Computed values

formula; symmetry; case; method; remark; result; observed
CuLa2S4; P21/m, #11; -; r2SCAN; -; "nearest-neighbour Cu–S distance 2.24 Å; nearest-neighbour La–S distance 2.86 Å"; -
InScSr2Te4; P2/m, #10; -; r2SCAN; -; "mass per unit volume 5.180 g/cm^3; average nearest-neighbor distance 3.120 Å; unit-cell parameter a 7.725 Å; b lattice parameter 4.557 Å; c-axis length 8.128 Å; ∠(a, c) of the conventional cell 108.7 °"; -
C9H11NO6S; P-1, #2; -; r²SCAN+rVV10; -; m_h* along a 5.3 m0; -
In5N3P2; R-3m; -; r2SCAN; -; "C33 220.6 GPa; C44 68.17 GPa; ν_H 0.306; longitudinal sound velocity v_l (polycrystalline) 5.298 km/s; S-wave velocity of the polycrystalline material 2.800 km/s; Debye temperature from elastic constants 372.4 K"; -
MgSr2BaSi2O8; P-3m1, #164; -; r2SCAN; -; m_e* 0.43 m0; -
Mn3WV2; P4/mmm, #123; -; r2SCAN; -; "local magnetic moment on V -1.85 Bohr magnetons; local magnetic moment on W -0.59 Bohr magnetons"; -
glassy indium tin aluminum hafnium oxide (In0.38Sn0.36Al0.18Hf0.08O1.72); -; -; r²SCAN+rVV10; "a learned potential made the glass; this method failed its lab check; its conductivities tend to be low"; "Allen–Feldman (AF) thermal conductivity at T = 300 K 0.822 W/(m K); thermal diffusivity a (T = 300 K) 0.326 mm²/s"; -
BaSe3; P-421m; +2.4% uniaxial strain along [100]; r2SCAN; -; "lowest optical phonon frequency at Γ (imaginary shown as negative) 55.63 cm^-1; direction-averaged lattice contribution to the thermal conductivity at 300 K 0.941 W/(m K); lattice contribution to the thermal conductivity normal to the c axis at 300 K 0.960 W/(m K); lattice thermal conductivity κ_L along c at 300 K 0.903 W/(m K); mean phonon thermal conductivity κ_ph at 300 K, excluding phonon-isotope scattering 0.945 W/(m K)"; unstrained BaSe3 (P-421m): thermal conductivity 1.07 W/(m K) (polycrystal, 295 K, total thermal conductivity of a semiconductor)